compound & space group & case & theory & remark & result & experiment \\
\hline
In3AsS2Se4 & Cm & on the lattice of Sb3AsS2Se4 & HSEsol & - & theoretical minimum direct band gap 1.198 eV & - \\
Ag2SSe3SiZn & #8 & - & DFT-PBEsol & - & E_f -0.36 eV atom⁻¹ & - \\
BaCa4Mg & P4/mmm & - & DFT-r2SCAN & - & volume-normalized absorption cross section of a small nanosphere in water (400–700 nm) 55 μm²/μm³; volume-normalized absorption cross section of a small nanosphere in water (700–1350 nm) 6.9 μm²/μm³ & - \\
amorphous Sn41Zn34Ga25 oxide & - & - & DFT-r2SCAN & a learned potential made the glass & static dielectric constant ε0 14.807 & - \\
a-SiBCaAlOx (Si:B:Ca:Al = 54:23:18:5) & - & - & r2SCAN with HSE06's shift & a learned potential made the glass & theoretical optical gap E_opt from Tauc extrapolation 7.038 eV; n(633 nm) 1.540 & - \\
La3TiSb5 & P63/mcm & - & r2SCAN+rVV10 & - & maximum phonon frequency 224 cm^-1; phonon band centre 116 cm^-1; first-moment Debye temperature 222 K; largest gap in the vibrational density of states (VDOS) 0 cm^-1; zero-point vibrational energy (ZPVE) 21.5 meV per atom; mass-specific isochoric heat capacity at 298 K 0.203 J/g·K & Debye temperature = 223 K (calorimetric, relaxation calorimetry) \\
cubic LiBr(100) grown on monoclinic HfSe3(001) & - & - & r2SCAN+rVV10 & - & work of interfacial separation 0.227 J m-2; shortest interatomic distance across the interface 3.42 angstrom; interface dipole (ID) 0.184 eV & - \\
Cu3La2NiSi4 & #115 & - & DFT-r2SCAN & - & volume-normalized absorption cross section of a small nanosphere in water (400–700 nm) 16 μm²/μm³; volume-normalized absorption cross section of a small nanosphere in water (700–1350 nm) 7.8 μm²/μm³ & - \\
Cl4Cu7S3 & #119 & - & DFT-r2SCAN & - & lowest plasma energy Ep over electric-field directions 1.06 eV; middle principal plasma frequency normalised by the highest 1; solar absorptance of a flat surface 65 %; −Re(ε)/Im(ε) at a wavelength of 555 nm 0.00; 555 nm reflectivity 13 % & - \\
Ca2GaSn2 & #127 & - & DFT-r2SCAN & - & DOS at EF with SOC 0.44 per eV per atom & - \\
CoSi3Zr3 & #12 & - & DFT-r2SCAN & - & plasma energy ħω_p 1.62 eV; Fermi-surface rms average of vF 2.23 ×10⁵ m/s; ρ0 × λ 44.9 ×10⁻¹⁶ Ω m²; minimum plasma frequency 1.51 eV; maximum plasma frequency 1.71 eV; electrical resistivity times electron mean free path (ρ·λ) for transport along the best axis 42.3 ×10⁻¹⁶ Ω m² & - \\
Cr2Rb2Se6Ti & #12 & - & r2SCAN+rVV10 & - & effective electron mass in the a direction 1.7 m₀; electron effective mass along the b axis 1.8 m₀; conduction-band effective mass normal to the (001) plane 12 m₀ & - \\
B2CeCo3 & #191 & - & r2SCAN+D3 & - & E_f -0.41 eV atom⁻¹ & - \\
AsCaCdSbSr & #36 & +2% uniaxial strain along [100], other dimensions held & M11 & - & theoretical minimum direct band gap 5.228 eV & - \\
BiTaO4 & Pnna & - & revPBE+D3 & - & theoretical minimum direct band gap 3.14 eV & BiTaO4 (P-1): band gap = 2.77 eV (powder, UV-visible diffuse reflectance) \\
cubic double perovskite IrNiO6Sr2 & - & - & DFT-HSE06 & - & theoretical bandgap energy 1.72 eV & - \\
Zn-on-Ga substitutional defect at the interface of InAs on (001)-oriented GaSb & - & 1.33×10¹⁴ per cm² & DFT-HSE06 & - & relative energy (Ga site in bulk-like GaSb vs. main interface site) 0.04 eV; energy on the Ga site in the fourth atomic layer of GaSb relative to the main interface site 0.03 eV; energy for Ga-site substitution in the second GaSb atomic layer with respect to the main interfacial site 0.00 eV & - \\
SrCaO2 & R-3m & - & DFT-PBEsol & - & cell volume per atom 15.2 Å³ per atom & - \\
AsGa4P2Sb & #121 & - & DFT-r2SCAN & without LO-TO splitting & top zone-centre optical mode 338 cm^-1 & - \\
Bi2CsPt2 & #139 & - & r2SCAN+rVV10 & - & magnetic moment per atom 0.00 Bohr magnetons per atom & - \\
C22H28F2O9 & C2 & - & r2SCAN+rVV10 & - & bulk modulus K 14 GPa & - \\
diamond cubic silicon & #227 & P–vacancy pair (E center) (V(Si)–P(Si)) & DFT-r2SCAN & - & complex binding energy (energy cost of separating the pair) for P(Si)^{•} + V(Si)^{×} ⇌ (P(Si)-V(Si))^{•} 0.82 eV; complex binding energy (energy cost of separating the pair) for P(Si)^{•} + V(Si)′ ⇌ (P(Si)-V(Si))^{×} 1.23 eV & - \\
BaCoAsO6 & P312 & - & DFT-HSE06 & without LO-TO splitting & top zone-centre optical mode 736 cm^-1 & - \\
AuAsTe4 & C2/m & - & r2SCAN+rVV10 & - & shear modulus of elasticity 21.9 GPa; modulus of elasticity 59.1 GPa; Poisson ratio (ν) 0.35; density 8.16 g/cm3; K 65.2 GPa & - \\
FeNi7 & #225 & - & DFT-r2SCAN & - & lowest zone-center optical phonon frequency (negative if imaginary) 149.8 cm^-1 & - \\
AuMg6Zn5 & #10 & - & DFT-r2SCAN & - & bare conduction-electron plasma energy Ep 7.66 eV; smallest principal value of unscreened ħω_p 7.40 eV; lowest plasmon frequency 11.62 eV; −Re(ε)/Im(ε) at a wavelength of 633 nm 3.3; fraction of incident sunlight absorbed by an opaque specimen 13 %; visible transmittance T_vis at a film thickness of 10 nm 26 % & - \\
BaMgSb2Sn & #36 & - & r2SCAN+rVV10 & - & barium electric field gradient (Vzz) 2.19 ×10²¹ V/m²; Ba quadrupolar asymmetry parameter ηQ 0.90; absolute value of eQV_zz/h at the barium nucleus 12.5 MHz; highest Ba NQR frequency 7.04 MHz; magnesium electric field gradient (Vzz) 0.57 ×10²¹ V/m²; Mg quadrupolar asymmetry parameter ηQ 0.29 & - \\
CdSe2Zn & #115 & In substitutional on Cd, in the growth that favours it most & r2SCAN+rVV10 with HSE06 band edges & - & formation energy E_f of the defect with charge +1 for a Fermi level at the top of the valence band -1.17 eV; formation energy E_f of the defect with charge 0 for a Fermi level at the top of the valence band 0.66 eV & - \\
P63/mmc PdTe(10-10) on F-43m ZnTe(100) & - & - & r2SCAN+rVV10 & this method failed a lab check: work of separation & work of interfacial separation 0.819 J m-2 & - \\
Al4As3Sb & #215 & Mn substitutional on Al & r2SCAN+rVV10 with HSE06 band edges & - & zero-phonon line for electron capture in charge state 0 0.74 eV; relaxation energy E_rel (electron capture, initial charge 0) 0.16 eV; mean phonon energy ħω for electron capture at q = 0 33 meV; peak photon energy emitted if electron capture by the 0 charge state is radiative 0.57 eV & - \\
C8H2Cl4O4 & #12 & at 1.5 GPa & rVV10 & - & effective mass of electrons 2.15 m₀ & - \\
a-SnMgGaOx (Sn:Mg:Ga = 76:18:6) & - & - & r2SCAN+rVV10 & a learned potential made the glass & ⟨Z*⟩ of Ga 3.02 e; ⟨Z*⟩ of Mg 2.17 e; ⟨Z*⟩ of O -2.04 e; ⟨Z*⟩ of Sn 4.05 e & - \\